Computed values

When ScBr3 (space group Pm-3m) is calculated with DFT (PBE) (remark: doubtful), the effective mass of electrons is 0.73 m₀.
When ZnSe (space group #216) (using the ZnS cell parameters) is calculated with PW91, the computed VBM–CBM gap is 1.80 eV. When unstrained ZnSe (phase not stated) is measured, the band gap is 2.7 eV (300 K, direct; zincblende and wurtzite not distinguished).
When Ag<sub>5</sub>PS<sub>4</sub>Cl<sub>2</sub> (space group #38) (uniaxially strained by +2% along [001]) is calculated with DFT (PBEsol) (remark: doubtful), the orientationally averaged effective hole mass (harmonic average) is 1.413 m₀.
When YPtB (space group #198) is calculated with DFT (PBE), the formation energy per atom is -0.87 eV per atom.
When B3 AlP (+2.4% equibiaxial strain in (001)) is calculated with PBEsol+D3(BJ), the E(ε) − E(0) is 8.494 meV atom⁻¹ and the average of the two in-plane principal stresses (tension taken as positive) is 2.792 GPa.
When Be2Al2S5 (space group P1) is calculated with DFT (r2SCAN), the high-frequency relative permittivity is 4.76, the lowest zone-center optical phonon frequency is 161 cm-1, the highest zone-centre phonon wavenumber with the longitudinal-optical (LO) correction is 625 cm-1 and the average polar-mode frequency ⟨ω⟩ is 354 cm-1.
When rock-salt SnS (space group #225) is calculated with DFT (PBEsol), the cell volume per atom is 23.7 Å^3/atom. Experimentally, it has a volume of 24.39 Å³/atom (diffraction).
We ran DFT (PBE) on Ba<sub>2</sub>N (space group #166) (0.5 GPa) and found that its DOS near E<sub>F</sub> (about ±0.2 eV) is 0.630 states/eV per atom and its average electron speed at the Fermi level is 2.817 10⁵ m/s.
We ran DFT (PBE) on SrCuSn2 (space group Cmcm) and found that its theoretical density is 6.17 g cm⁻³, its energy relative to the most stable decomposition products is -10 meV atom⁻¹, its E<sub>coh</sub> per atom is 3.29 eV per atom and its DOS at E<sub>F</sub> is 0.39 per eV per atom.
We ran r2SCAN+rVV10 on Cs<sub>2</sub>ZrO<sub>3</sub> (space group #63) and found that its theoretical density is 5.27 g cm⁻³, its energy relative to the most stable decomposition products is -82 meV atom⁻¹ and its E<sub>coh</sub> per atom is 5.41 eV per atom. Experimentally, it has a density of 5.2 g/cm³ (orthorhombic, theoretical (X-ray) density).
We ran DFT (r2SCAN) on TlBiSe<sub>2</sub> (space group #166) and found that its cell volume per atom is 30.0 Å^3/atom.
We ran r2SCAN+U on Cs<sub>2</sub>NaMnF<sub>6</sub> (space group #12) and found that its formation energy per atom is -3.01 eV per atom.
When Y<sub>2</sub>MgZn<sub>2</sub> (space group #127) is calculated with DFT (r2SCAN), the cell volume per atom is 23.3 Å^3/atom.
When LiMgSCl (space group #26) is calculated with DFT (r2SCAN), the hydrostatic piezoelectric strain constant is 1.3 pC/N, the lowest principal piezoelectric d coefficient (E ∥ polar axis) is -7.1 pC/N, the max. piezoelectric shear coefficient d<sub>shear</sub> is 19.6 pC/N and the maximum thickness-shear electromechanical coupling coefficient k² is 10.7 %.
When CsNaCuI<sub>3</sub> (space group #63) is calculated with r2SCAN+rVV10 (remark: without LO-TO splitting), the highest Γ-point phonon frequency is 186 cm-1.
We ran r2SCAN+rVV10 on YSeI (space group #59) and found that its highest hole effective mass in any crystal direction is 1.04 m₀, its hole DOS mass is 1.55 m₀, its energy separation to the next band at the valence band maximum is 0.44 eV, its minimum energy spacing between the highest and second-highest valence bands near the band edge is 0.01 eV, its conduction-band effective mass ratio in the layer plane (heaviest to lightest direction) is 2.3 and its electron mass m<sub>n</sub>* along the lightest direction parallel to the layers is 0.62 m₀.
When a sheet of Sb6Se2Te7 (space group C2/m) (2 layers) is calculated with PET-OMat-S+D3(BJ) (machine-learned potential), the cleavage energy E<sub>cl</sub> is 0.40 J/m².
We ran DFT (r2SCAN) on Dy<sub>2</sub>CoCrO<sub>6</sub> (space group #14) and found that its theoretical density is 8.37 g cm⁻³.
When SmZn<sub>4</sub> (space group #139) is calculated with DFT (PBE), the bulk modulus K is 74 GPa.
When bixbyite In2O3 (space group Ia-3) is calculated with DFT (r2SCAN), the formation energy per atom is -1.85 eV per atom. When In2O3 (Ia-3) is measured, the formation enthalpy is -925.8 kJ/mol (298 K, Kubaschewski thermochemical tables).
When LaZn<sub>2</sub> (space group #227) is calculated with DFT (PBE), the cell volume per atom is 21.4 Å^3/atom. Measurements on LaZn2 (Imma) find a volume of 23.00 Å³/atom (diffraction).
When NH<sub>4</sub>PBr<sub>4</sub> (space group #4) is calculated with r2SCAN+D4, the formation energy per atom is -0.49 eV per atom.
We ran r2SCAN+D4 on 2H-WSeS and found that its formation energy per atom is -0.76 eV per atom.
We ran DFT (r2SCAN) on Hf3PbC2 (space group P63/mmc) and found that its theoretical density is 13.20 g cm⁻³, its energy relative to the most stable decomposition products is -31 meV atom⁻¹, its E<sub>coh</sub> per atom is 7.06 eV per atom and its DOS at E<sub>F</sub> is 0.25 per eV per atom.